formula  symmetry  system  functional  remark  result  measured
WC/2.3 nm HfO2/0.5 nm SiO2 gate stack with 3 N in the O layer  -  -  PBE  -  ideal work of adhesion 6.41 J m-2  -
CaCdGe  P-62m, #189  compare: elements  BEEF-vdW  -  formation energy calculated with the BEEF-vdW functional -0.480 eV/atom; BEEF-vdW ensemble spread in E_form 0.093 eV/atom  -
BaCdAsI  P-3m1, #164  temperature: 300, bands: hse06, carriers: electrons, doping: 19  AMSET (r²SCAN's bands fitted to HSE06's, with spin-orbit coupling)  -  μn at 300 K from AMSET 168 cm2/V·s; AMSET electron mobility along the second-best axis at 300 K 252 cm2/V·s; relative contribution of polar optical phonons to electron scattering in the pure crystal at 300 K 96 %; intrinsic electron–polar-phonon scattering rate at 300 K 58.3 per ps; μe (n = 10¹⁹ cm⁻³, 300 K, AMSET) 240 cm2/V·s; σ (AMSET, ne = 10¹⁹ cm⁻³, T = 300 K) 384 S/cm  -
wurtzite gallium nitride  -  -3% biaxial strain parallel to (0001), zero out-of-plane strain  GW (G₀W₀@PBEsol)  -  calculated direct gap Eg,dir 3.491 eV  unstrained GaN (P63mc): band gap 3.39 eV (bulk)
MnV2O5  C2/c, #15  -  r²SCAN+U  -  mean atomic volume 10.6 A^3/atom  -
KPb2  Fd-3m, #227  -  PBEsol  -  ωln 5.6 meV; clean-limit London penetration depth 42 nm; intrinsic coherence length ξ0 401 nm; relative spread of the superconducting gap Δk across the Fermi surface 34 %; λep⟨(ħω)²⟩ 30 meV²  -
AsTeI  R3m, #160  -  HSE06+D3  without LO-TO splitting  top zone-centre optical mode 236 cm^-1  -
gadolinium monotelluride  P-6m2, #187  -  r2SCAN  -  mean atomic volume 30.5 A^3/atom  -
Pb2HfSnO6  Pmm2, #25  biaxially strained by -1% in the (010) plane  HSE06@PBE  -  calculated direct gap Eg,dir 3.949 eV  -
lanthanum tungsten nitride  C2/m, #12  spin polarization neglected  r2SCAN  -  theoretical density 6.21 g cm⁻³; atomisation energy per atom 6.37 eV/atom  -
B2 rhodium aluminide  Pm-3m, #221  -  PBEsol  -  electron-phonon coupling constant λ 0.117; electron mean free path at 300 K 55.91 nm  -
antifluorite rubidium sulfide  Fm-3m, #225  biaxially strained by -0.8% in the (001) plane  PBE+D3(BJ)  -  CBM effective mass 0.34 m0  -
Ca3Lu2Ge3O12  Ia-3d, #230  -  HSE06  -  calculated bandgap energy 5.16 eV  -
BeIn2Te4  I-42m, #121  -  r²SCAN+rVV10, averaged at 300 K  -  avg. mh* 0.54 m0  -
Li2AuPS4  C2, #5  -  DD-r²SCANH with spin-orbit coupling  -  calculated bandgap energy 3.11 eV  -
Cs2PoSeS  Imm2  -  PBEsol  -  theoretical density 5.51 g cm⁻³  -
Cs2LiMnO4  Cmc21, #36  -  r²SCAN+U  -  theoretical density 4.39 g cm⁻³  -
RbGaF4  P4/mbm, #127  -  r²SCAN+rVV10  -  theoretical density 4.44 g cm⁻³; signed distance to the hull of all other phases (positive above) -13 meV/atom; atomisation energy per atom 4.30 eV/atom  -
WGeC2  P-4m2, #115  -  PBE  -  mean density of states in a window of roughly ±0.2 eV centred on EF 0.484 states/eV per atom; average vF 5.490 10⁵ m/s  -
P-doped ZnTe (10^19.8 cm⁻³) grown at 700 °C with an anion share of 0.6  -  -  VASP (PBEsol with hybrid band edges)  -  log₁₀(p/cm⁻³) 19.79; acceptor depth 0.0447 eV; log10 of the compensating charge density in e/cm³ 17.96; supersaturation of the dopant 0.621 eV  -
YAgS2  I41md  -  r²SCAN+rVV10  -  calculated lowest direct bandgap 2.63 eV  -
Mo2RhPt  P4mm, #99  -  PET-MAD-S 1.6 (machine-learned potential)  -  elastic stiffness constant C11 403.5 GPa; elastic stiffness constant C12 112.1 GPa; elastic stiffness constant C13 177.0 GPa; elastic stiffness constant C33 379.9 GPa; elastic stiffness constant C44 -0.46 GPa  -
Y2PoS  R-3m  -  r²SCAN+rVV10  -  net spin moment 0.00 μB per atom  -
rock-salt niobium carbide  Fm-3m, #225  10 GPa  PBEsol  -  mean density of states in a window of roughly ±0.2 eV centred on EF 0.349 states/eV per atom; average vF 8.367 10⁵ m/s; unscreened plasma energy averaged over polarisation directions 7.745 eV; ρ0λ averaged over transport directions 6.930 10⁻¹⁶ Ω m²  -
B2NAs  P-4m2, #115  -  PBEsol  -  shear modulus (VRH average) 174.1 GPa; polycrystalline Young's modulus (Hill) 407.7 GPa; elastic stiffness constant C11 438.6 GPa; elastic stiffness constant C12 55.24 GPa; elastic stiffness constant C13 106.8 GPa; elastic stiffness constant C33 446.3 GPa  -
cristobalite-type BPO4  I-4  +1.5% biaxial strain in the (001) plane  LDA  -  mean atomic volume 10.4 A^3/atom  unstrained BPO4 (I-4): volume 10.38 Å³/atom (diffraction)
silver tetraiodomercurate  Pmn21, #31  -  r²SCAN, at 0 K, by one route  -  spontaneous polarization 1.9 μC/cm²  -
CaScAs2  R-3m, #166  spin polarization neglected  r2SCAN  -  rigidity modulus 26 GPa; Young's modulus 70 GPa  -
ordered Hg0.375Zn0.625S  P3m1, #156  biaxially strained by +3% in the (0001) plane  GLLB-SC  -  calculated direct gap Eg,dir 1.390 eV  -
MgBeSi  P4/nmm, #129  -  r2SCAN  -  mean atomic volume 14.9 A^3/atom  -
rock-salt scandium phosphide  -  -  PBE  -  mean atomic volume 18.7 A^3/atom  volume 18.74 Å³/atom (diffraction)
HgSi2O4Cl2  P-1, #2  -  r²SCAN+rVV10  -  theoretical density 3.92 g cm⁻³; signed distance to the hull of all other phases (positive above) 52 meV/atom; atomisation energy per atom 4.98 eV/atom  -